When single-layer ZrSe₂ in contact with Ti(0001) is calculated with r²SCAN+rVV10 (remark: the sheet didn't stay whole), the unrelaxed work of separation is 2.91 J/m², the spacing is 1.95 Å, the work function of the contact is 4.68 eV and the change of vacuum level on adding the sheet is 0.268 eV. When Mg₃CdTe₄ (space group No. 215) (pressurized to 2 GPa) is calculated with PBEsol, the calculated smallest direct gap is 1.966 eV. As measured, Mg3CdTe4 (alloy, F-43m) has a band gap of 2.8 eV (film). When a (1 0 0)-oriented surface of B20 RuGe (terminated by Ru over Ge) is calculated with r2SCAN, the work function is 4.60 eV. We ran HSE06 on Rb3La2UTe6 (space group C2/m) and found that its calculated band gap is 1.42 eV. We ran TM on orthorhombic tridymite (silicon dioxide) (space group No. 20) (under biaxial strain of +1% in the (001) plane, other dimensions fixed) and found that its calculated band gap is 5.49 eV. Experiment gives unstrained SiO2 (phase not stated) a band gap of 9.0 eV (indirect). When a phosphorus vacancy in Ca₄AsPO (space group No. 107) is calculated with r²SCAN with HSE06 band edges (remark: further charges may be stable), the zero phonon line (hole capture at charge +1) is 1.02 eV, the relaxation energy (hole capture at charge +1) is 0.51 eV, the mean phonon energy (hole capture at charge +1) is 30 meV, the lower bound on the Huang Rhys factor (hole capture at charge +1) is 17.3, the classical barrier to nonradiative capture (hole capture at charge +1) is 0.13 eV and the emission peak if radiative (hole capture at charge +1) is 0.51 eV. When CsK₂CrO₄ (space group No. 121) is calculated with r²SCAN+U, the energy above hull is 29 meV/atom and the density is 3.44 g/cm³. We ran r2SCAN on Fe2CuAl (space group I4/mmm) and found that its absorption of a small sphere in water (400 to 700 nm) is 21 μm²/μm³ and its absorption of a small sphere in water (700 to 1350 nm) is 5.3 μm²/μm³. We ran r2SCAN on CrOs3B8 (space group P63/mmc) and found that its net moment is 0.00 μB/atom. We ran r2SCAN on a (1 0 0)-oriented surface of Ca₂Pd₃GaSi₄ (space group No. 115) (terminated by CaPdGaSi₂ over CaPd₂Si₂) and found that its work function is 4.09 eV. We ran HSE06 on a (1 1 1)-oriented surface of lithium rhodanide (space group No. 62) (terminated by half a plane of N over C, from the bulk band edges) and found that its surface ionization energy is 6.59 eV. We ran r2SCAN on La₂Mg₄PdAu (space group No. 38) and found that its permittivity at 633 nm (ε1) is -9.3 and its permittivity at 633 nm (ε2) is 22. We ran r²SCAN+U shifted to the HSE06 gap on beryllium chromite (space group No. 62) and found that its refractive index at long wavelengths is 2.06, its electronic permittivity is 4.26, its refractive index at 589 nm is 2.11, its birefringence at long wavelengths is 0.030, its birefringence at 589 nm is 0.033 and its Abbe number is 33. We ran r²SCAN+rVV10 on AuBrF₂ (space group No. 52) and found that its energy above hull is 0.0 meV/atom, its cohesive energy is 2.63 eV/atom, its density is 7.02 g/cm³ and its formation energy with spin-orbit coupling is -0.883 eV/atom. When Hf₂FeAl₃ (space group No. 166) is calculated with r2SCAN, the permittivity at 633 nm (ε1) is 0.78 and the permittivity at 633 nm (ε2) is 17. We ran r2SCAN on Ca₂MgRuO₆ (space group No. 14) (for T = 300 K) and found that its median free path (heat carriers) is 29 nm, its median speed (heat carriers) is 3.7 km/s and its median lifetime (heat carriers) is 7.9 ps. When positive charge carriers (holes) in caesium trivanadate (space group No. 11) is calculated with r²SCAN+SOC (remark: The holes are so heavy that they may hop rather than move in bands, which the calculation assumes), the Seebeck coefficient at 300 K (doping 1e+18 per cm³) is 767 μV/K, the Seebeck coefficient at 300 K (doping 1e+19 per cm³) is 569 μV/K, the Seebeck coefficient at 300 K (doping 1e+20 per cm³) is 370 μV/K and the Seebeck coefficient at 300 K (doping 1e+21 per cm³) is 171 μV/K. When WFe₂Be (space group No. 225) is calculated with r2SCAN (remark: the magnetic order is undecided), the net moment is 0.00 μB/atom. We ran r2SCAN on Y2Pt2Al (space group Immm) and found that its field gradient Vzz (Y) is -4.87 ×10²¹ V/m², its field gradient's asymmetry (Y) is 0.67, its field gradient Vzz (Al) is 2.50 ×10²¹ V/m², its field gradient's asymmetry (Al) is 0.78, its quadrupole coupling size (Al) is 8.87 MHz and its highest NQR line (Al) is 2.43 MHz. When electrons in CsAuS (space group Cmcm) is calculated with r²SCAN+SOC, the Seebeck coefficient at 600 K (doping 1e+18 per cm³) is -537 μV/K, the Seebeck coefficient at 600 K (doping 1e+19 per cm³) is -340 μV/K, the Seebeck coefficient at 600 K (doping 1e+20 per cm³) is -156 μV/K and the Seebeck coefficient at 600 K (doping 1e+21 per cm³) is -71 μV/K. When Ca₂BN₂F (space group No. 62) is calculated with r2SCAN, the nearest neighbours (B–N) is 1.32 Å, the nearest neighbours (Ca–N) is 2.33 Å and the nearest neighbours (Ca–F) is 2.34 Å. When Hf₃Al on amorphous Al₂O₃ is calculated with r2SCAN (remark: a learned potential made the glass), the work function of the parted electrode is 3.608 eV and the unrelaxed work of separation is 3.041 J/m². We ran r2SCAN on the Se 3d photoelectron line of ε-indium(II) selenide (reference: 2H-NbSe2, in space group 194) and found that its binding energy from the valence band top is 53.84 eV, its binding energy shift is 0.74 eV, its initial state part of the shift is 0.23 eV and its screening part of the shift is 0.51 eV. When LiSiBO₄ (space group No. 82) (ion: Li, by: vacancy, directions: 1) is calculated with r²SCAN (on a learned potential's structures, which DFT didn't relax again where its forces were small, with any size correction from that potential's own relaxations) (remark: here with no correction for the supercell's size), the migration barrier for Li by vacancies along the easiest path is 0.83 eV.